1. tungsten nitride trichloride (WNCl₃) (P1̄, no. 2): r2SCAN+SOC energy separation of the spin-split valence bands 0.00 meV, linear-in-k valence-band spin-splitting parameter 0.00 eV Å, conduction-band spin splitting Δ_c 0.00 meV, spin-splitting parameter α of the conduction band 0.00 eV Å
2. strontium nitrate (Sr(NO₃)₂) (Pa3̄, no. 205), native O interstitial, μ_i fixed by the host's decomposition phases: r2SCAN with HSE06 band edges formation energy at the VBM for charge state +1 1.21 eV, formation energy at the VBM for charge state 0 2.95 eV, formation energy at the VBM for charge state -1 6.66 eV, formation energy at the VBM for charge state -2 10.98 eV
3. Mn₂Zn (Cmcm, no. 63): r2SCAN net spin moment 0.00 μ_B/atom
4. Ce₂HfN₆Sr₃ (C2/m, no. 12): r2SCAN energy above the hull (EAH) 21 meV atom⁻¹, atomisation energy per atom 5.49 eV/atom, mass per unit volume 6.91 g/cc, energy of formation including the spin-orbit interaction -1.453 eV/atom
5. ordered W₀.₅Mo₀.₅Se₁.₅Te₀.₅ (P3̄m1, no. 164): AM05 theoretical energy band gap 0.74 eV
6. Ge₂SnSr₂ (Cmmm, no. 65): r2SCAN nearest-neighbour spacing d(Ge–Ge) 2.51 Å, nearest-neighbour bond length d(Sn–Ge) 3.00 Å, nearest-neighbour bond length d(Sr–Ge) 3.27 Å
7. AlCTi₂ MAX phase: revPBE+D3 isotropic shear modulus 130 GPa, effective isotropic Young modulus Y 305 GPa, isotropic Poisson's ratio 0.172, elastic tensor component C11 333 GPa, elastic tensor component C12 67.5 GPa, elastic tensor component C13 70.4 GPa; vs lab value: shear modulus = 119 GPa (MAX phase, hexagonal), Young's modulus = 277 GPa (MAX phase), Poisson's ratio = 0.19 (polycrystal, ultrasonic speeds of sound)
8. ordered Hg₀.₂Mg₀.₈S₀.₂Te₀.₈ (R3m, no. 160): PBEsol m_e* 0.10 m_0
9. Au₂O₄Sr (I4₁/a, no. 88): r2SCAN+U G-modulus 45 GPa, modulus of elasticity 119 GPa
10. In₂O₇V₂ (C2/m, no. 12): PBEsol Debye temperature Θ_D from the average sound velocity 429.4 K
11. pyrite-type MnTe2 (Pa-3): LDA (VWN) (remark: doubtful: differences from other cells or methods may come from unequal k-meshes, smearings or other settings) near-E_F spin polarization -33.22 %
12. K3ScCl6 (P21/c): r2SCAN+rVV10 m_e* (DOS) 12 m_0, 300 K effective density of conduction-band states N_C 1.1e+21 per cm³, energy offset of the second conduction band from the first 0.00 eV, effective mass of holes 5.8 m_0, valence-band density-of-states effective mass 5.3 m_0, VB effective density of states at 300 K 3.1e+20 per cm³
13. ordered SbSeI₀.₅Cl₀.₅ (C2/m, no. 12): vdW-DF-cx m_h* (harmonic average over directions) 0.841 m_0
14. Ti-Zr-Ta-O glass (cation ratio Ti:Zr:Ta = 67:20:13): r2SCAN+rVV10 (remark: a learned potential made the glass) high-frequency relative permittivity (ε_∞) 5.26, zero-frequency dielectric constant 26.7
15. Pb3TiO5 (P21): r2SCAN average volume per atom 18.1 Å^3/atom
16. FeMg₇O₁₆Si₄ (P1̄, no. 2): r2SCAN+U and HSE06 wavenumber of the most intense infrared band 881 cm^-1, band strength A of the most intense IR absorption 2447 km/mol, infrared intensity sum 16890 km/mol, ω_LO,max 1068 cm^-1
17. BaY15Pt16P16 (Fmm2): r2SCAN mass per unit volume 9.10 g/cc, energy above the convex hull of competing phases 24 meV atom⁻¹, atomisation energy per atom 5.83 eV/atom, N(E_F) 0.41 per eV per atom
18. AuCsI₂ (C2/m, no. 12): r2SCAN+SOC energy separation of the spin-split valence bands 0.00 meV, linear-in-k valence-band spin-splitting parameter 0.00 eV Å, conduction-band spin splitting Δ_c 0.00 meV, spin-splitting parameter α of the conduction band 0.00 eV Å
19. P₂Sr₄Te (Fd3̄m, no. 227): r2SCAN+rVV10 and r2SCAN Fröhlich α (electrons) 1.52, polaron binding energy for electrons 39 meV, polaron-renormalized electron effective mass 0.59 m_0, hole Fröhlich coupling constant 3.95, binding energy of the hole polaron 106 meV, ⟨ħω_LO⟩ 25 meV
20. ordered Mg₀.₅Hg₀.₂₅Cd₀.₂₅S (I4̄2m, no. 121), Li on the Mg site: HSE06 charge-state transition level (−1/+1) referenced to the VBM 0.72 eV, charge-state transition level (−1/+1) under the CBM 1.87 eV
21. ordered CsSbS₀.₅Te₁.₅ (P1, no. 1): PET-MAD-S 1.6 (machine-learned potential) Voigt–Reuss–Hill shear modulus 3.98 GPa, Young's modulus (Voigt–Reuss–Hill average) 10.47 GPa, highest Gamma-point phonon wavenumber of the calculated cell 331.0 cm^-1, Poisson's ratio from the Hill-averaged bulk and shear moduli 0.317, longitudinal wave velocity of the polycrystalline aggregate 1.856 km s⁻¹, shear sound speed (polycrystalline) 0.961 km s⁻¹
22. Ba3NpS6 (R-3c): r2SCAN+rVV10 EFG tensor eigenvalue V_zz for Ba -8.24 ×10²¹ V/m², EFG asymmetry parameter η at the Ba site 0.24, abs(C_Q) for Ba 47.0 MHz, highest ν_NQR(Ba) 23.7 MHz, EFG tensor eigenvalue V_zz for S 1.70 ×10²¹ V/m², EFG asymmetry parameter η at the S site 0.98
23. HfZrO4 (Pc), Mg on Hf's site next to interstitial H, an ordered alloy: HSE06 (remark: the host may rearrange around Mg_Hf–H_i(+1)) M_tot (q = +1) 0 μB
24. Al₆Ca₆Ga₆Hf₆La₆O₄₈SbSc (R3̄, no. 148): r2SCANh theoretical energy band gap 2.95 eV
25. LiRuGa2 (Fm-3m): AM05 average volume per atom 13.3 Å^3/atom; vs lab value: volume = 14.03 Å³/atom (diffraction)
26. Cr₂MgMn₄O₁₂ (C2, no. 5): r2SCAN+U+rVV10 EFG tensor eigenvalue V_zz for Mg -0.95 ×10²¹ V/m², EFG asymmetry parameter η at the Mg site 0.01, abs(C_Q) for Mg 4.59 MHz, highest ν_NQR(Mg) 1.38 MHz, EFG tensor eigenvalue V_zz for Cr 3.25 ×10²¹ V/m², EFG asymmetry parameter η at the Cr site 0.29
27. cesium zirconate (Cs₂ZrO₃) (Cmcm, no. 63): r2SCAN+rVV10 bulk modulus B 51 GPa
28. CsCl-type IrSc: OFR2 average volume per atom 16.4 Å^3/atom; vs lab value: volume = 16.48 Å³/atom (diffraction)
29. CoCu₂O₅Si (C2/c, no. 15): r2SCAN+U E_form -1.48 eV/atom
30. ordered Hf₀.₅Ti₀.₅Ta₀.₅Nb₀.₅ (P4mm, no. 99): r2SCAN average volume per atom 19.0 Å^3/atom
31. MgRh₅Zr₄ (P4/mmm, no. 123): r2SCAN CIE L* 71, a* value 5, color parameter b* 5, chroma C* 7
32. Mg₃SSe₂ (Cc, no. 9): r2SCAN+rVV10 average on-site harmonic force constant for magnesium 104 N/m, average on-site harmonic force constant for selenium 116 N/m, average on-site harmonic force constant for sulfur 123 N/m